Task: estimate the r2SCAN result for ordered Ca3Ga0.5Al0.5 [I4/mmm].
Answer: imaginary part of the dielectric constant due to interband transitions at 0.5 eV 67, imaginary part of the dielectric constant due to interband transitions at 0.75 eV 43, imaginary part of the dielectric constant due to interband transitions at 1 eV 27, imaginary part of the dielectric constant due to interband transitions at 1.25 eV 17, imaginary part of the dielectric constant due to interband transitions at 1.5 eV 11 and imaginary part of the dielectric constant due to interband transitions at 2 eV 5.1

Task: estimate the r2SCAN+rVV10 result for AgCuIn2Se4 [I-4].
Answer: mean atomic volume 25.8 A^3/atom

Task: estimate the r2SCAN result for V5P2N [Pbam].
Answer: N_3d(E_F) of V in states/(eV·V atom) 0.71, N_3p(E_F) of P in states/(eV·P atom) 0.040 and N_2p(E_F) of N in states/(eV·N atom) 0.083

Task: estimate the r2SCAN+rVV10 result for 1L-SiH/1L-WSe2.
Answer: interfacial binding energy (E_b) 9.90 meV/Å², interface spacing 2.772 Å and interface dipole (ID) 0.006 eV

Q: What does r2SCAN give for BaCu2Se2 [I4/mmm]?
A: The calculated smallest valence-to-conduction band separation at the same k-point is 0.69 eV.
Experiment gives BaCu2Se2 (Pnma) a band gap of 1.63 eV (diffuse reflectance).

Q: What does r2SCAN give for Sr3Au2Ge4 [C2/m]?
A: The D(E_F) with spin-orbit interaction is 0.39 per eV per atom.

Task: estimate the r2SCAN+rVV10 result for GaIrSe3 [P21/m].
Answer: calculated smallest valence-to-conduction band separation at the same k-point 1.11 eV and calculated fundamental gap including spin–orbit effects 0.88 eV

Q: What does LDA give for Pt10NiPd [Cm]?
A: The magnetic moment is 0.13 Bohr magnetons per atom.

Q: What does r2SCAN give for Ta4TiPt3 [Cmmm]?
A: The unit-cell parameter a is 7.658 Å, the lattice constant b is 8.420 Å, the c is 4.108 Å, the mass per unit volume is 17.01 g/cm³ and the avg. NN distance r_NN is 2.785 Å.

Q: What does HSE06 give for a (11-1)-oriented surface of AgTiO(AsO4) [C2/c] (O termination above Ti, from the bulk band edges)?
A: The surface EA is 4.00 eV.

Q: What does LDA give for VPtSe2Te2 [Cm] (spins parallel)?
A: The highest spin moment of any atom is 0.614 μB, the density of states within about 0.4 eV of the Fermi energy is 0.578 states/eV per atom and the spin polarization around the Fermi energy is 39.09 %.

Q: What does r2SCAN and HSE06 give for Ag2ZrF7 [C2/c]?
A: The static k value is 15.6.

Q: What does r2SCAN shifted to the HSE06 gap + SOC give for AgGaI4 [I-4]?
A: The E_onset (direct absorption, α = 1/μm) is 3.07 eV, the calculated offset of the absorption onset above the band gap is 0.03 eV, the E_onset (direct absorption, α = 10/μm) is 3.40 eV, the optical absorption coefficient for vertical transitions at a wavelength of 589 nm is 0.00 per μm and the ideal solar cell efficiency for a 0.5 μm thick absorber with direct absorption only is 3.7 %.

Q: What does r2SCAN give for Ca2Ir4Ga3Sn [P-4m2]?
A: The CIE 1976 lightness is 82, the CIE 1976 a* coordinate is -2, the CIE b* is 4 and the C*_ab is 4.

Q: What does r2SCAN give for BaMg11Al [C2/m]?
A: The N_5d(E_F) of Ba in states/(eV·Ba atom) is 1.04 and the N_3p(E_F) of Al in states/(eV·Al atom) is 0.47.

Task: estimate the LDA result for Hf2PdSb3 [P-4m2].
Answer: density of states within about 0.2 eV of the Fermi energy 0.517 states/eV per atom

Task: estimate the PBEsol result for MgCu2-type HfMo2.
Answer: ΔE_f -0.16 eV/atom
In experiments on HfMo2 (Fd-3m), the formation enthalpy is -19.2 kJ/mol (powder, high-temperature direct synthesis calorimetry).

Task: estimate the r2SCAN+U+rVV10 result for Na2Mn2(C2O4)3·2H2O [P21/c].
Answer: CBM effective mass 35.00 mₑ

Q: What does r2SCAN+rVV10 give for Tl2CN2 [P-1]?
A: The modulus of rigidity (G) is 11.1 GPa, the Young's modulus E is 28.2 GPa, the Poisson's ratio is 0.27, the mass per unit volume is 7.60 g/cm³, the bulk modulus B is 17.4 GPa and the elastic anisotropy (universal index) is 2.2.

Task: estimate the r2SCAN result for Ti6PtSb [Pm-3].
Answer: unsigned quadrupole coupling constant (QCC) of Sb 2.57 MHz and highest Sb NQR frequency 0.719 MHz

Task: estimate the r2SCAN with HSE06 band edges result for the Va_Ba defect in Ba3ZnPtO6 [R-3c] (remark: further charges may be stable).
Answer: luminescence band width at room temperature for capture of an electron by the defect with charge -1 0.53 eV

Q: What does r2SCAN give for Cu2Cr3AsS8 [R-3m]?
A: The unsigned quadrupole coupling constant (QCC) of Cr is 4.11 MHz, the highest Cr NQR frequency is 2.09 MHz, the EFG V_zz (As) is -1.47 ×10²¹ V/m², the (V_xx − V_yy)/V_zz at the As site is 0.00, the unsigned quadrupole coupling constant (QCC) of As is 11.1 MHz and the highest As NQR frequency is 5.54 MHz.

Task: estimate the HSE06 result for GaOF [Pmn21].
Answer: mean atomic volume 10.5 A^3/atom

Task: estimate the LDA result for WSi [P213] (remark: doubtful: it includes the strain energy of another functional's geometry).
Answer: ΔE_f -0.26 eV/atom

Q: What does r2SCAN+rVV10 with HSE06 band edges give for the Te_Zn defect in ordered Cd0.5Zn0.5Te [P3m1] (remark: further charges may be stable)?
A: The PL FWHM (300 K, hole capture, initial charge -2) is 0.34 eV.

Q: What does r2SCAN+rVV10 give for BiSiTe3 [P-31m] (at 600 K)?
A: The 50% thermal conductivity accumulation frequency is 24 1/cm and the 90% thermal conductivity accumulation frequency is 59 1/cm.

Q: What does DD-r2SCANH with spin-orbit coupling give for La2Ti2O7 [C2/m]?
A: The calculated electronic band gap is 6.92 eV.
As measured, La2Ti2O7 (P21) has an optical gap of 4.0 eV.

Q: What does r2SCAN give for La3Ir2Ga9 [Immm]?
A: The N_5d(E_F) of La in states/(eV·La atom) is 0.67, the N_4f(E_F) of La in states/(eV·La atom) is 0.070, the N_5d(E_F) of Ir in states/(eV·Ir atom) is 0.59, the N_4s(E_F) of Ga in states/(eV·Ga atom) is 0.029 and the N_4p(E_F) of Ga in states/(eV·Ga atom) is 0.22.

Q: What does r2SCAN+D3(BJ) give for face-centered cubic Rn?
A: The calculated electronic band gap is 5.52 eV.

Task: estimate the HSE06 + SOC result for electrons in Sr4PdTi3O12 [P-1].
Answer: absolute Seebeck coefficient S(T = 900 K) at doping level N = 1e+18 cm⁻³ -593 μV/K, absolute Seebeck coefficient S(T = 900 K) at doping level N = 1e+19 cm⁻³ -395 μV/K, absolute Seebeck coefficient S(T = 900 K) at doping level N = 1e+20 cm⁻³ -206 μV/K and absolute Seebeck coefficient S(T = 900 K) at doping level N = 1e+21 cm⁻³ -88 μV/K

Task: estimate the HSE06 + SOC result for FeAs4 [C2/m].
Answer: intrinsic charge-carrier density (n_i, 600 K) 4.9e+16 per cm³ and intrinsic charge-carrier density (n_i, 900 K) 9.4e+17 per cm³

Task: estimate the r2SCAN result for Zr5Ir3 [P63/mcm].
Answer: temperature derivative of thermal pressure in the a direction at room temperature 4.9 MPa/K, temperature derivative of thermal pressure in the b direction at room temperature 4.9 MPa/K and thermal pressure slope ∂P_th/∂T along c at room temperature 5.6 MPa/K